First-principles data

BaIr2Sn2 [I4/mmm] / r2SCAN meta-GGA / R(450 nm) 47 % / R(550 nm) 52 % / R(633 nm) 49 % / R(650 nm) 48 %
Mg$_2$MoO$_4$(SeO$_3$) [#4], 300 K / r2SCAN meta-GGA / κ$_L$ along a 2.3 W/m-K / κ$_L$ along b 1.9 W/m-K / κ$_L$ along c 2.0 W/m-K
MgRhSb [#216], calcium substitutional on magnesium, substituted fraction x = 1/8 / HSE06 hybrid DFT / ΔE$_{sub}$ 0.0 eV
Ba$_3$CrO$_6$ [#36] / r2SCAN meta-GGA / Ba RMS displacement per axis at 0 K 0.041 Å / Cr RMS displacement per axis at 0 K 0.046 Å / O RMS displacement per axis at 0 K 0.072 Å
Zn2CrN3 [Cmc21] / r2SCAN meta-GGA / mass per unit volume 5.51 g/cm3 / signed distance to the hull of all other phases (positive above) 42 meV/atom / energy of cohesion 3.76 eV atom⁻¹ / electronic density of states at the Fermi level N(E$_F$) 0.16 per eV per atom
glassy B$_{0.2}$C$_{0.12}$N$_{0.18}$H$_{0.5}$ (ρ = 2.376 g/cm³) / r²SCAN+rVV10 (remark: a learned potential made the glass; the glass is under strong stress) / pressure 39.0 GPa
pyrite FeS$_2$ / rVV10 / K$_0$ 143 GPa [lab value: bulk modulus = 142.7 GPa (295 K, Voigt-Reuss-Hill average of measured elastic constants)]
ScSbNi$_2$O$_6$ [#146] / PET-OMat-S (machine-learned potential) (remark: not the ground state; without LO-TO splitting) / highest Γ-point phonon frequency 679 cm⁻¹ [lab value: highest zone-centre phonon = 723 cm⁻¹ (polycrystal, unpolarised Raman)]